Calculations on ordered In₀.₄Ga₀.₆As₀.₄P₀.₆ [Imm2] with SevenNet-0 (machine-learned potential) (remark: without LO-TO splitting) yield a highest-frequency Γ mode without LO–TO splitting of 324 cm^-1.

Calculations on a substitutionally disordered alloy of PbₓCa₁₋ₓTe (x = 0.257) [Fm3̄m] with r²SCAN+rVV10 yield a volume of 33 A^3/atom.

With r²SCAN+rVV10 with HSE06 band edges, we obtain for P-6m2 GaSe(0001) on F-43m AlP(111)A a valence-band offset (GaSe minus AlP) of -0.70 eV and a conduction-band offset (GaSe minus AlP) of -1.19 eV.

Calculations on a substitutionally disordered alloy of LuVₓRh₁₋ₓO₃ (x = 0.5) [Pnma] with r²SCAN+U yield a volume of 11 A^3/atom.

With vdW-DF2, we obtain for Ba₃GeS₅ [Pnma] an E_form of -1.8 eV/atom.

With HSE06 hybrid DFT, we obtain for the strontium calcium iridium oxide SrCaIrO₆ [P3̄1c] a maximum absolute site-projected moment within Ir spheres of 0.44 Bohr magnetons.

With r2SCAN meta-GGA, we obtain for YPt₂Sn₂ intermetallic [P4/nmm] a resistivity × MFP, worst axis of 15.1 ×10⁻¹⁶ Ω m².

With r2SCAN meta-GGA, we obtain for Cu3AsO4 [P-43m] a bulk modulus (K) of 115 GPa.

With GW (G0W0 from r²SCAN), we obtain for alpha-aluminum oxide [R3̄c] a calculated bandgap energy of 9.6 eV. Experimentally, it has a band gap of 9.0 eV.

With r²SCAN+DMFT at 600 K with a fixed double counting, paramagnetic, we obtain for Fe2Co13 [P-1] a paramagnetic DMFT band gap of 0.0 eV, a largest instantaneous local magnetic moment along one axis from DMFT of 2.29 Bohr magnetons and a largest dynamically screened local magnetic moment along a single axis in the paramagnetic phase (DMFT) of 1.56 Bohr magnetons.

Calculations on Fm3̄m SrSe (100) on P3̄m1 CaMg₂As₂ (0001) with r²SCAN+rVV10 yield a work of separation W_sep of 0.570 J/m², a shortest interfacial contact distance of 2.74 Å and an interfacial dipole energy of -0.551 eV.

Calculations on Fe2Co3PtNi2 [Pmm2] with DFT (PBEsol) yield a longitudinal wave speed c_L in a polycrystal of 5.801 km/s, a polycrystalline transverse sound velocity of 3.064 km/s and a Debye temperature (elastic) of 454.7 K.